DFT results

AlNa3P2 (Ibam), for T = 300 K by DFT-r2SCAN → lattice thermal conductivity (κl) along [100] 1.3 W m-1 K-1, κ_lat (b axis) 1.4 W m-1 K-1, c-axis lattice thermal conductivity 1.9 W m-1 K-1
Fr2I6LaLi (Fm-3m) by r2SCAN+rVV10 → n(La 5d) per atom summed over filled states 1.8, n(La 4f) per atom summed over filled states 0.2, centroid of the occupied La 4f PDOS (E_VBM = 0) -0.75 eV, n(I 5p) per atom summed over filled states 5.5, centroid of the occupied I 5p PDOS (E_VBM = 0) -1.18 eV
AlLa2Ni6 (P-3m1) by DFT-r2SCAN → electric field gradient (EFG) Vzz at lanthanum nuclei -9.24 ×10²¹ V/m², lanthanum electric field gradient (EFG) asymmetry parameter 0.00, La quadrupolar coupling magnitude 46.0 MHz, highest pure quadrupole resonance frequency of lanthanum 9.87 MHz, electric field gradient (EFG) Vzz at nickel nuclei -4.46 ×10²¹ V/m², nickel electric field gradient (EFG) asymmetry parameter 0.75
dicobalt germanide (P4/nmm), neutral B interstitial defect, periodic cell with 24 atoms by DFT-PBEsol → maximum host-atom displacement Δr_max 1.056 Å
InOSc2 (Cmcm) by DFT-r2SCAN → O quadrupolar coupling magnitude 1.71 MHz, highest pure quadrupole resonance frequency of oxygen 0.505 MHz
CrMnO8Sb2 (Cmmm), sheared by +2.25% between the [010] and [100] axes by DFT-r2SCAN → magnetic moment 0.58 μ_B/atom
NH4CoPO4·H2O (Pmn21) by r2SCAN+U+rVV10 → magnetic moment 0.00 μ_B/atom
Ga2InPdSc4 (R-3m) by DFT-r2SCAN → abs. cross section per particle volume (small sphere in water, 400–700 nm) 15 μm²/μm³, abs. cross section per particle volume (small sphere in water, 700–1350 nm) 6.2 μm²/μm³
Ge3WN6 (P1) by DFT-r2SCAN → density 5.47 g/cc, decomposition energy ΔEd (compound minus competing phases) 227 meV atom⁻¹, atomization energy per atom 4.86 eV per atom
C18H16O3 (P2_1) by r2SCAN+rVV10 → average volume of carbon atoms by Bader partitioning 10.3 Å^3, average volume of hydrogen atoms by Bader partitioning 6.0 Å^3, average volume of oxygen atoms by Bader partitioning 15.6 Å^3
AuKNpS3 (Cmcm) by r2SCAN+rVV10 → electric field gradient (EFG) Vzz at potassium nuclei -0.70 ×10²¹ V/m², K quadrupolar coupling magnitude 1.03 MHz, highest pure quadrupole resonance frequency of potassium 0.552 MHz
Zr2N2Te (Immm), +1% biaxial strain in the (001) plane by DFT-PBEsol → median of the optical transition energies 3.620 eV, E_strained − E_unstrained 2.730 meV atom⁻¹, mean in-plane normal stress in the tension-positive convention 2.348 GPa
BaCaMgSbAs (Cmc21), (010) surface, ending in Ba over Sb by r2SCAN+rVV10 → outward relaxation of surface Ba atoms relative to the slab center -0.22 Å
HfK2S3 (Cmcm) by r2SCAN+rVV10 shifted to the HSE06 gap → index of refraction along a at a wavelength of 589 nm 2.11, RI at 589 nm (along b) 2.15, refractive index along the c axis at 589 nm 2.33
YWN2 (P-1) by DFT-HSE06 → computed Eg^dir 0.80 eV
SiW (P4/nmm) by DFT-r2SCAN → second-order elastic constant C11 408 GPa, second-order elastic constant C12 175 GPa, second-order elastic constant C13 168 GPa, second-order elastic constant C33 479 GPa, second-order elastic constant C44 225 GPa, second-order elastic constant C66 236 GPa
Cs2Ac2SeS3 (Pm) by HISS (remark: doubtful: it includes the strain energy of another functional's geometry) → mixing enthalpy with respect to R-3m CsAcS2 and R-3m CsAcSe2 3.687 meV atom⁻¹
COS (R3m), at 4.5 GPa by HSE06+BSE → binding energy of the first direct exciton 2.517 eV, E_opt (first bright exciton) 4.851 eV, BSE refractive index at 589 nm 2.000 [observed: COS (R3m): refractive index 1.574 (film, at 670 nm, 50 K, two-angle laser interferometry)]
KBi(IO3)3(OH) (P-1) by DFT-HSE06 → computed band-gap energy 4.43 eV
Si5Sn (P1), As substituting for Si (site 8 of 10), 1-in-30 replacement by DFT-r2SCAN → lattice parameter a 3.986 Å, unit-cell edge length b 7.993 Å, unit cell dimension c 8.878 Å, doped-site bond distance d_avg, averaged over the 4 nearest neighbours 2.467 Å, relative change in mean atomic volume 0.174 %
calcite-type iron(III) borate by AM05 → Fe spin magnetic moment ms 3.63 μB [observed: ordered moment 4.7 μB (for Fe, 77 K)]
potassium closo-hexaborate (Fm-3m) by DFT-r2SCAN (remark: without LO-TO splitting) → highest optical phonon frequency at Γ 2582 cm⁻¹
Ca10FSi6 (I-42m) by DFT-r2SCAN → n(Si 3p) per atom summed over filled states 4.1, occupied Si 3p band centre relative to EF -1.42 eV, n(F 2p) per atom summed over filled states 5.8, occupied F 2p band centre relative to EF -7.24 eV
La2Sc2Ge2N (I4/mmm) by PET-OMat-S (machine-learned potential) → bulk modulus B 73 GPa